Q: What does DFT-HSE06 give for LaCeAl2O6 (R32)?
A: The theoretical minimum direct band gap is 3.59 eV.

Q: What does DFT-HSE06 give for CaNdInBr6 (P-31c) (remark: 4f levels left out)?
A: The theoretical minimum direct band gap is 3.81 eV.

Task: estimate the G₀W₀@HSE06 result for Y3Sc2Al3O12 garnet (structure from r2SCAN relaxation).
Answer: theoretical minimum direct band gap 7.49 eV
Measurements on Y3Sc2Al3O12 (Ia-3d) find a band gap of 6.0 eV (garnet, 298 K).

Task: estimate the r2SCAN+rVV10 result for C17H19ClN2O3 (C2).
Answer: theoretical minimum direct band gap 3.16 eV

Q: What does DFT-HSE06 give for HfGe4O10 (Pnnm)?
A: The theoretical minimum direct band gap is 4.92 eV.

Task: estimate the rev-vdW-DF2 result for Cs2CdSn3Se8 (P212121).
Answer: theoretical minimum direct band gap 0.94 eV
In the lab, it shows a band gap of 2.16 eV (orthorhombic).

Q: What does DFT-HSE06 give for C6H4Br2O2S (Cc)?
A: The theoretical minimum direct band gap is 4.10 eV and the theoretical electronic band gap E_g with SOC included is 3.99 eV.

Task: estimate the HSE06+D3 result for Rb3Nb2AsSe11 (Cc).
Answer: theoretical minimum direct band gap 2.02 eV

Task: estimate the DFT-r2SCAN result for wurtzite silicon carbide.
Answer: theoretical minimum direct band gap 4.47 eV
In experiments on SiC (cubic, F-43m), the smallest direct gap is 6.0 eV (300 K).

Task: estimate the GW (G₀W₀@r2SCAN) result for ScInSe3 (Cmc21).
Answer: theoretical minimum direct band gap 2.07 eV, Z factor at the valence band edge 0.76, quasiparticle weight at the conduction band minimum 0.77, theoretical electronic band gap E_g with SOC included 1.64 eV and theoretical smallest same-k valence-to-conduction gap with SOC 2.01 eV

Q: What does DFT-HSE06 give for wolframite-type scandium niobate (P2/c)?
A: The theoretical minimum direct band gap is 5.17 eV and the theoretical electronic band gap E_g with SOC included is 5.13 eV.
As measured, it has an optical gap of 4.8 eV (from a fit with excitons, not a Tauc plot, at room temperature, by diffuse reflectance, on a powder) and a band gap of 4.8 eV (monoclinic wolframite-type, powder, UV-vis diffuse reflectance).

Task: estimate the DFT-HSE06 result for YCrO3 (R-3c).
Answer: theoretical minimum direct band gap 4.60 eV